First-principles data

r²SCAN gives a random alloy of LaPd2Ga1.5Sb0.5 (space group P4/nmm) a cell volume per atom of 20 Å^3/atom.

r²SCAN+D4 gives tetragonal Cu2Bi2O2SSe (space group P4mm, no. 99) a cell volume per atom of 16 Å^3/atom.

TM predicts that NiAg5In4 (space group C2/m) has a cell volume per atom of 20 Å^3/atom.

r²SCAN predicts that rhombohedral RbKLiAlF6 (space group R-3m, no. 166) has a cell volume per atom of 13 Å^3/atom.

r²SCAN predicts that Be2AlF7 (space group C2) has a cell volume per atom of 10 Å^3/atom.

MS0 predicts that cubic hafnium (space group Im-3m, no. 229) has a cell volume per atom of 21 Å^3/atom. Experiment gives Hf (P63/mmc) a volume of 22.35 Å³/atom (diffraction).

r²SCAN predicts that HgZn3P8 (space group Pc) has a cell volume per atom of 20 Å^3/atom.

TPSS predicts that tetragonal HfAl2Si (space group I-4m2, no. 119) has a cell volume per atom of 16 Å^3/atom.

HSE predicts that tetragonal W2RuNi (space group P4/mmm, no. 123) has a cell volume per atom of 14 Å^3/atom.

r²SCAN gives monoclinic Ba2YBiO2Te3 (space group Cm, no. 8) a cell volume per atom of 30 Å^3/atom.

r²SCAN+rVV10 predicts that 6R-calcium disilicide (space group R-3m, no. 166) has a cell volume per atom of 22 Å^3/atom. When CaSi2 (P-3m1) is measured, the volume is 22.25 Å³/atom (diffraction).

HSE predicts that monoclinic Cd3Zn3S2Te4 (space group Cm, no. 8) (+1% isotropic strain within the (001) plane) has a cell volume per atom of 29 Å^3/atom.

MACE-MPA-0 (machine-learned potential) gives NaCl-type tin monosulfide a cell volume per atom of 25 Å^3/atom. In the lab, SnS (Fm-3m) shows a volume of 24.39 Å³/atom (diffraction).

r²SCAN gives trigonal ordered In0.25Al0.75Sb0.5P0.5 (space group P3m1, no. 156) (+1.5% [1-100] uniaxial strain) a cell volume per atom of 26 Å^3/atom.

HSE predicts that Sr2ZrTiN4 (space group P4mm) has a cell volume per atom of 16 Å^3/atom.

r²SCAN gives orthorhombic LaRh5P3 (space group Cmcm, no. 63) a cell volume per atom of 16 Å^3/atom.